Na3BiH8O7 (P-1, 38 atoms per cell, diffraction) | measured | cell volume V 385.1 Å³, or 10.13 Å³ per atom
TiTe3O8 (Ia-3, 96 atoms per cell, diffraction) | measured | cell volume V 1315 Å³, or 13.70 Å³ per atom
Ac2O3 (hexagonal La2O3 type, P-3m1, Z = 1, X-ray diffraction) | measured | cell volume V 90.23 Å³, or 18.05 Å³ per atom
LiYbO2 (tetragonal, α-LiFeO2 type, I41/amd, 16 atoms per cell, X-ray diffraction) | measured | cell volume V 193.9 Å³, or 12.12 Å³ per atom
MgCe (CsCl type, Pm-3m, Z = 1) | measured | cell volume V 59.59 Å³, or 29.80 Å³ per atom
C8H16Br2CrO2 (P-1, Z = 1, 203 K, diffraction) | measured | cell volume V 278.1 Å³, or 9.59 Å³ per atom
KN3 (tetragonal, I4/mcm, Z = 4, single crystal, 298 K, single-crystal X-ray diffraction) | measured | cell volume V 263.5 Å³, or 16.47 Å³ per atom
GdNi4In (F-43m, Z = 4, polycrystal, powder X-ray diffraction) | measured | cell volume V 353.6 Å³, or 14.73 Å³ per atom
Cu2MnSn (Fm-3m, 16 atoms per cell) | measured | cell volume V 234.9 Å³, or 14.68 Å³ per atom
PuGa3 (Ni3Sn type, P63/mmc, Z = 2) | measured | cell volume V 156.1 Å³, or 19.51 Å³ per atom
Yb2In (Pnma, Z = 4, powder) | measured | cell volume V 373.6 Å³, or 31.14 Å³ per atom
LiUF5 (tetragonal, I41/a, 112 atoms per cell) | measured | cell volume V 1450 Å³, or 12.95 Å³ per atom
PrP (NaCl type, Fm-3m, 8 atoms per cell) | measured | cell volume V 202.5 Å³, or 25.31 Å³ per atom
MgS (face-centred cubic, Fm-3m, Z = 4) | measured | cell volume V 139.9 Å³, or 17.48 Å³ per atom
NaF (Fm-3m, Z = 4, 298 K) | measured | cell volume V 98.61 Å³, or 12.33 Å³ per atom
NiSn (P63/mmc, Z = 2, diffraction) | measured | cell volume V 72.7 Å³, or 18.18 Å³ per atom
CuRb2Cl4(H2O)2 (P42/mnm, Z = 2) | measured | cell volume V 465.6 Å³, or 17.91 Å³ per atom
Cs2In3 (I4/mmm, Z = 4, diffraction) | measured | cell volume V 788.4 Å³, or 39.42 Å³ per atom
Mg3TiNi2 (Fd-3m, Z = 16, X-ray powder diffraction) | measured | cell volume V 1568 Å³, or 16.33 Å³ per atom
RbNd2CuS4 (Cmcm, Z = 4, 153 K, X-ray diffraction) | measured | cell volume V 794.3 Å³, or 24.82 Å³ per atom
In2Ge2Te6 (R-3, hexagonal axes, 30 atoms per cell, single crystal) | measured | cell volume V 922.1 Å³, or 30.74 Å³ per atom
CdGeP2 (tetragonal, I-42d, Z = 4) | measured | cell volume V 355.3 Å³, or 22.21 Å³ per atom
C10H8Cl4N2Pt (P-1, 25 atoms per cell, 150 K, diffraction) | measured | cell volume V 319.4 Å³, or 12.78 Å³ per atom
Na3VS2O2 (Pbca, Z = 8, diffraction) | measured | cell volume V 1218 Å³, or 19.02 Å³ per atom
Mn2SiO4 (Pnma, Z = 4, neutron powder diffraction) | measured | cell volume V 324.8 Å³, or 11.60 Å³ per atom
K2VAgS4 (Fddd, Z = 8, diffraction) | measured | cell volume V 1675 Å³, or 26.18 Å³ per atom
C3H7O2N (P212121, 52 atoms per cell, 293 K, diffraction) | measured | cell volume V 421.1 Å³, or 8.10 Å³ per atom
Ba5Nd8Mn4O21 (I4/m, Z = 2, diffraction) | measured | cell volume V 1183 Å³, or 15.57 Å³ per atom
CuBiSO (P4/nmm, Z = 2, 293 K, neutron powder diffraction) | measured | cell volume V 128.2 Å³, or 16.02 Å³ per atom
C10H6CdCl2N6S2 (P-1, Z = 1, 293 K, diffraction) | measured | cell volume V 405.7 Å³, or 15.03 Å³ per atom
HfC1.0 (alloy, Fm-3m, 8 atoms per cell, 298 K, X-ray diffraction) | measured | cell volume V 99.85 Å³, or 12.48 Å³ per atom
Ba2Na3B6O12F (P63/m, 48 atoms per cell, 296 K, diffraction) | measured | cell volume V 591.3 Å³, or 12.32 Å³ per atom